Computed values

When SrO (Fm-3m) at ambient pressure is measured, the volume is 17.19 Å³/atom (298 K, diffraction). At the AM05 level, NaCl-type SrO (at p = 8 GPa) shows a mean atomic volume of 15.7 Å3/atom.

According to r2SCAN meta-GGA, the yttrium platinum indium germanide Y$_{3}$PtIn$_{3}$Ge$_{2}$ (#189) has an electric field gradient V$_{zz}$ at Ge of -10.9 ×10²¹ V/m², a Ge-site field-gradient asymmetry parameter of 0.00, a size of the Ge NMR quadrupolar coupling C$_{Q}$ of 51.8 MHz and a Ge NQR frequency ν$_{NQR}$ (highest line) of 8.64 MHz.

According to r²SCAN+rVV10 with HSE06 band edges, interstitial H in BaSe2 (C2/c) has an E(1+/1-) - E$_{VBM}$ of 0.75 eV and an E$_{CBM}$ - E(1+/1-) of 0.89 eV.

According to r2SCAN meta-GGA, the Hf-Ti-Mn compound HfTi$_{6}$Mn$_{2}$ (#12) has a mean atoms-in-molecules (AIM) basin volume for Hf of 17.9 Å3, a mean atoms-in-molecules (AIM) basin volume for Ti of 14.1 Å3 and a mean atoms-in-molecules (AIM) basin volume for Mn of 20.5 Å3.

According to r²SCAN+U+rVV10, the lithium strontium manganese bromide Li$_{2}$SrMnBr$_{6}$ (#146) has a magnetization of 0.22 T.

According to r2SCAN meta-GGA, the lutetium titanium oxide Lu$_{2}$Ti$_{2}$O$_{7}$ (#4) has a mean atoms-in-molecules (AIM) basin volume for Lu of 11.6 Å3, a mean atoms-in-molecules (AIM) basin volume for Ti of 6.9 Å3 and a mean atoms-in-molecules (AIM) basin volume for O of 12.5 Å3.

At the r²SCAN + spin-orbit coupling level, the zinc indium sulfide Zn$_{3}$In$_{2}$S$_{6}$ (#156) (remark: The undoped crystal's own electrons and holes change the coefficient by 10 μV/K or more up to 10¹⁹ per cm³ at 600 K and up to 10¹⁹ at 900 K, and the second set's often at heavier doping and lower temperature too. Those values, of which some even have their sign reversed, hang on the gap, and on giving electrons and holes the same relaxation time. r2SCAN usually makes a gap too narrow. HSE06 gives these bands a gap of 0.74 eV) shows an intrinsic Seebeck coefficient at 300 K with DOS scattering of -533 μV K⁻¹, an intrinsic Seebeck coefficient at 600 K with DOS scattering of -273 μV K⁻¹ and an intrinsic Seebeck coefficient at 900 K with DOS scattering of -185 μV K⁻¹.

At the HSE06 hybrid DFT level, C$_{7}$H$_{7}$BO$_{3}$ (#9) shows a calculated bandgap energy of 3.71 eV.